With r2SCAN with HSE06 band edges, we obtain for interstitial N in chalcopyrite ZnSnN2 (space group I-42d) (remark: further charges may be stable) a ZPL energy for hole capture by the +1 charge state of 0.76 eV, a Franck-Condon shift d_FC for capture of a hole by a center of charge +1 of 0.53 eV, a mean phonon energy E_ph for capture of a hole by the +1 charge state of 104 meV, a lower bound to the Huang-Rhys S factor for hole capture at a centre in charge state +1 of 5.1 and a classical barrier for nonradiative hole capture in charge state +1 of 0.02 eV.
Calculations on InGeO3 (space group P-31m, No. 162) with HSE06 yield a computed minimum vertical band gap of 3.015 eV and a m_h* (harmonic average over directions) of 0.800 m_0.
With r²SCAN, we obtain for intermetallic LaNiIn (space group P-62m, No. 189) (remark: metallic, and in good metals electrons carry most of the heat) a Pugh ratio (K/G) of 3.00, a P-wave velocity V_P of 3.79 km s⁻¹, a transverse elastic wave velocity v_t of 1.82 km s⁻¹, a mean sound velocity v_m of 2.05 km s⁻¹, a Debye temperature θ_D of 216 K and a minimum lattice thermal conductivity κ_min of 0.52 W m⁻¹ K⁻¹.
With r²SCAN, we obtain for Al2TeO6 (space group P-31m) a computed band gap of 2.49 eV.
With r²SCAN, we obtain for FeNi3 (space group P63/mmc) a magnetization μ_0M (r2SCAN) of 1.41 T.
With r²SCAN, we obtain for Bi2IrO6 (space group Pc) a heat of formation of -1.05 eV per atom.
Measurements on HfB2O5 (P21/c) find a bulk modulus of 223 GPa (single crystal, synchrotron single-crystal X-ray diffraction in a diamond anvil cell). Calculations on HfB2O5 (space group P21/c) with PBE+D3 yield an incompressibility of 225 GPa.
With PET-MAD-S 1.6 (machine-learned potential), we obtain for Ag2Mg2Sr2Si3Ge (space group C2, No. 5) an atomic volume of 21.4 Å3/atom.
With r²SCAN, we obtain for K2Mg2SbBi (space group I-4m2, No. 119) an energy per atom referenced to the P4mm atomic arrangement of -0.323 meV atom⁻¹.
Calculations on intermetallic FeGa4Al (space group I4/mcm, No. 140) with r²SCAN yield a ΔE for the lowest-energy site swap of two unlike atoms of 0.11 eV.
Calculations on TiV3Ga2C2 (titanium vanadium gallium carbide) (space group P3m1, No. 156) with r²SCAN yield a 3d-projected local density of states at the Fermi level per eV per titanium atom of 0.57, a 3d-projected local density of states at the Fermi level per eV per vanadium atom of 0.83, a 4s-projected local density of states at the Fermi level per eV per gallium atom of 0.005, a 4p-projected local density of states at the Fermi level per eV per gallium atom of 0.13 and a 2p-projected local density of states at the Fermi level per eV per carbon atom of 0.038.
Calculations on La2O2S(01-11) [P-3m1] grown on Si(100) [Fd-3m] with r2SCAN+rVV10 yield a minimum interfacial distance of 1.70 Å and an interface dipole (ID) of -2.35 eV.
Calculations on RePbO4F (space group C2/m, No. 12) with r2SCAN+rVV10 yield a m_e* at 12° from [10−1] of 1.4 m_0, a m_e* at 4° from [101] of 2.8 m_0 and an electron effective mass along b of 4.0 m_0.
Calculations on InNbO3 (indium niobium oxide) (space group R-3, No. 148) with r²SCAN yield an indium electric field gradient (V_zz) of -6.69 ×10²¹ V/m², an EFG asymmetry (In) of 0.00, a magnitude of e²qQ/h at the In site of 125 MHz, a max. NQR freq. (In) of 20.8 MHz, a niobium electric field gradient (V_zz) of 3.97 ×10²¹ V/m² and an EFG asymmetry (Nb) of 0.00.
Calculations on electron transport in thallium bismuth disulfide (TlBiS2) (space group R-3m, No. 166) with HSE06 + spin-orbit coupling yield a maximum power factor divided by relaxation time at room temperature of 4.8 ×10¹⁰ W/(m K² s), a maximum power factor divided by relaxation time at 600 K of 18 ×10¹⁰ W/(m K² s) and a maximum power factor divided by relaxation time at 900 K of 38 ×10¹⁰ W/(m K² s).
With r²SCAN, we obtain for GaGe2Si4As (space group R3m, No. 160) an atomic volume of 21.4 Å3/atom.
With r²SCAN, we obtain for intermetallic Li5Sn2 (space group R-3m, No. 166) a total DOS at the Fermi energy calculated with SOC of 0.16 per eV per atom.
Calculations on NiPd3Sb8 (nickel palladium antimonide) (space group R-3, No. 148) with r²SCAN yield a ħω_p (intraband, unscreened) of 2.87 eV, a lowest plasmon energy of 16.24 eV, a localized surface plasmon resonance quality factor −ε_1/ε_2 at 633 nm of 0.05, a solar absorptance of an opaque sample of 37 %, a luminous transmittance of a 10 nm thick film of 12 % and a hyperbolic bandwidth of 0.00 eV.
Calculations on YZr2P3 (yttrium zirconium phosphide) (space group Immm, No. 71) with r²SCAN yield a number of 4d electrons per yttrium atom in filled states of 2.2, a number of 4d electrons per zirconium atom in filled states of 3.0, a Zr 4d-band center vs. E_F (occupied states) of -3.43 eV, a number of 3p electrons per phosphorus atom in filled states of 3.9 and a P 3p-band center vs. E_F (occupied states) of -3.75 eV.
With r²SCAN, we obtain for Ti3C2 (titanium carbide) (space group Fddd, No. 70) an interband ε_2 averaged over 800–2500 nm of 28.
With r2SCAN + spin-orbit coupling, we obtain for electron transport in titanium(IV) carbonate (Ti(CO3)2) (space group P21/c, No. 14) an absolute Seebeck coefficient S(T = 300 K) at doping level N = 1e+18 cm⁻³ of -496 μV K⁻¹, an absolute Seebeck coefficient S(T = 300 K) at doping level N = 1e+19 cm⁻³ of -300 μV K⁻¹, an absolute Seebeck coefficient S(T = 300 K) at doping level N = 1e+20 cm⁻³ of -126 μV K⁻¹ and an absolute Seebeck coefficient S(T = 300 K) at doping level N = 1e+21 cm⁻³ of -39 μV K⁻¹.
With derived from diffusion Monte Carlo on cohesion (with LDA's fixed nodes) and from the RPA on formation and cohesion (on r2SCAN's orbitals), we obtain for aluminum triiodide (AlI3) (space group C2/m, No. 12) a RPA underestimate of E_coh of 0.18 eV per atom.
Calculations on TlInCl6 (thallium indium chloride) (space group C2, No. 5) (biaxially strained by -1.2% in the (001) plane) with rev-vdW-DF2 yield a computed band gap of 2.21 eV.
Calculations on CuSiP2 (space group I-42d, No. 122) with r²SCAN yield a plasma frequency ω_p of 3.89 eV, an rms band velocity at the Fermi level of 4.08 ×10⁵ m/s, a ρλ of 15.2 ×10⁻¹⁶ Ω m², a ħω_p,min of 3.77 eV, a maximum plasma frequency of 4.13 eV and a resistivity–mean free path product along the best axis of 14.4 ×10⁻¹⁶ Ω m².
Calculations on K3SmAc2Te6 (space group C2/m) with r2SCAN+rVV10 yield an electron effective mass m_n* (density of states) of 1.1 m_0, a N_c at room temperature of 3e+19 per cm³, a splitting between the lowest and second-lowest conduction bands of 0.24 eV, a hole effective mass m_p* of 0.80 m_0, a hole DOS effective mass of 1.2 m_0 and an effective valence band density of states (300 K) of 3.1e+19 per cm³.
Calculations on ErSb deposited on Ge(111) with r2SCAN with HSE06 band edges (remark: this method failed its lab check; 4f levels left out) yield a barrier height Φ_Bn of 0.59 eV and a barrier height Φ_Bp of 0.06 eV.
With r2SCAN+rVV10, we obtain for Pd(001) deposited on Li3PO4(010) an interfacial distance of 2.32 Å.
Calculations on InSiO3 (space group P-31m, No. 162) (uniaxial strain ε = -1% along [1-100]) with GW (G₀W₀@r2SCAN) yield a computed band gap of 4.17 eV.
Calculations on Ta4CuNiAl4 (space group Amm2) with PBEsol yield a wavenumber of the lowest-lying optical phonon at the Brillouin zone centre (negative if imaginary) of 84.90 cm^-1.
Calculations on H6CoN2Cl2 (space group Imma) with HSE06 yield a computed maximum bandgap in the neighbourhood of the Fermi energy of 3.029 eV, a computed energy of the lowest unoccupied state relative to the highest occupied state of 3.029 eV and a maximum spin magnetic moment on a single atom of 0.933 μB.
Calculations on electrons in GeSi2S6 (space group C2/c) with r2SCAN + spin-orbit coupling yield a maximum S²σ/τ at room temperature for abs(S) ≥ 100 μV/K of 9.5 ×10¹⁰ W/(m K² s).
With r²SCAN, we obtain for Ba4Au3Br (barium gold bromide) (space group Cmmm, No. 65) a real dielectric function ε_1(633 nm) of -5.0 and an Im(ε) at 633 nm of 2.2.